As measured, Si0.5Ge0.5 (diamond-type random alloy, Fd-3m) has a highest zone-centre phonon of 490 cm⁻¹ (film, 300 K, Raman scattering). With LDA, we obtain for SiGe (Amm2) (on the lattice of SiSn) (remark: without LO-TO splitting) an ω_max(Γ) of 364 cm⁻¹. Calculations on CuPtAl2 (Pmmm) with MACE-MPA-0 (machine-learned potential) (remark: doubtful: it relaxed to a cell whose proportions differ from the given one's by over 8%; without LO-TO splitting) yield an ω_max(Γ) of 340 cm⁻¹. Calculations on Ag2HgGeS2Te2 (C2) with PBEsol (remark: without LO-TO splitting) yield an ω_max(Γ) of 346 cm⁻¹. With PBEsol, we obtain for InAl4N5 (R-3m) (at 4 GPa) (remark: without LO-TO splitting) an ω_max(Γ) of 804 cm⁻¹. Calculations on CoNi (Pm-3m) with r2SCAN (remark: without LO-TO splitting) yield an ω_max(Γ) of 253 cm⁻¹. With PBEsol, we obtain for CoSn (P63/mmc) (remark: without LO-TO splitting) an ω_max(Γ) of 226 cm⁻¹. With PBEsol, we obtain for germanium ditelluride (GeTe2) (Pbcn) (+6.75% shear strain between [100] and [001]) (remark: without LO-TO splitting) an ω_max(Γ) of 154 cm⁻¹. With r2SCAN, we obtain for Hg4Se3S (Amm2) (remark: without LO-TO splitting) an ω_max(Γ) of 234 cm⁻¹. With r2SCAN, we obtain for SrCaAg2P2 (P-3m1) (remark: without LO-TO splitting) an ω_max(Γ) of 251 cm⁻¹. Calculations on ZrTi2CdIn2 (I4/mmm) (on the lattice of ZrTi2ZnIn2) with PBEsol (remark: without LO-TO splitting) yield an ω_max(Γ) of 269 cm⁻¹. With MACE-MPA-0 (machine-learned potential), we obtain for NbWTi2O8 (C222) (remark: doubtful: it relaxed to a cell whose proportions differ from the given one's by over 8%; without LO-TO splitting) an ω_max(Γ) of 608 cm⁻¹. Calculations on CdMg2S2Se (R3m) (at 2 GPa) with HISS (remark: without LO-TO splitting) yield an ω_max(Γ) of 364 cm⁻¹. With PBEsol, we obtain for MgCd7SSe7 (P3m1) (remark: without LO-TO splitting) an ω_max(Γ) of 299 cm⁻¹. With r2SCAN, we obtain for Ca3LaFe4C4 (I4mm) (-1.5% biaxial strain in the (100) plane) (remark: without LO-TO splitting) an ω_max(Γ) of 642 cm⁻¹. Calculations on Mg2CdZnSe4 (P-4m2) (+1% biaxial strain in the (110) plane) with PBEsol (remark: without LO-TO splitting) yield an ω_max(Γ) of 326 cm⁻¹. With PET-OMat-S (machine-learned potential), we obtain for WNbRuNi (Pmmm) (remark: without LO-TO splitting) an ω_max(Γ) of 251 cm⁻¹.